Simulation summary

compound & symmetry & case & method & result & measured \\
\hline
orthorhombic CdSrNa₂Sb₂ & No. 26 & temperature: 300 & Boltzmann equation in PET-MAD, on a structure that the potential relaxed and DFT didn't & off-diagonal share of the lattice thermal conductivity at 300 K in an MLIP-based BTE calculation 20 %; τ_4ph⁻¹/τ_tot⁻¹ for heat-carrying phonons at T = 300 K (machine-learned potential, Boltzmann equation) 10 %; phonon mean-free-path at a normalised accumulated thermal conductivity of 0.5 at 300 K (Peierls–Boltzmann equation, ML interatomic potential) 8.5 nm & - \\
Y5C8Cl2 & C2/m & - & PBE & D_calc 3.92 g/cm3; crystal binding energy relative to isolated atoms 6.41 eV atom⁻¹; N(EF) 0.24 per eV per atom & - \\
trigonal Sn₆GaAlZr₁₀ & No. 162 & Hf replacing Zr (site 2 of 3), Hf doping level: 5% & r²SCAN+rVV10 & average DOS within approximately ±0.4 eV of the Fermi level 0.585 states/eV per atom & - \\
orthorhombic MoTaN₂ & No. 25 & - & PBE+rVV10L & formation enthalpy -0.85 eV atom⁻¹ & - \\
NaAg2 & Fd-3m & +1.5% biaxial strain in the (001) plane, other dimensions held & PBEsol & phonon-limited in-plane resistivity ρab at 300 K 5.790 μΩ-cm; phonon-limited resistivity along the c axis at 300 K 5.802 μΩ-cm; λe-ph 0.196; mean free path le of conduction electrons at 300 K 24.83 nm & - \\
Mn2Ru & Pnma & - & r2SCAN & formation enthalpy -0.13 eV atom⁻¹ & - \\
tetragonal hafnium titanate (HfTiO₄) & No. 141 & at the lattice parameters of HfSiO₄ & HSE03 & computed bandgap energy 5.50 eV & HfTiO4 (orthorhombic, Pbcn): optical gap 3.42 eV (film, annealed, indirect allowed transition, XPS Hf:Ti 0.38:0.62, optical absorption) \\
L12 Co₃Ti & No. 221 & - & r2SCAN & mean atomic volume 11.5 Å^3/atom & volume 11.80 Å³/atom (diffraction) \\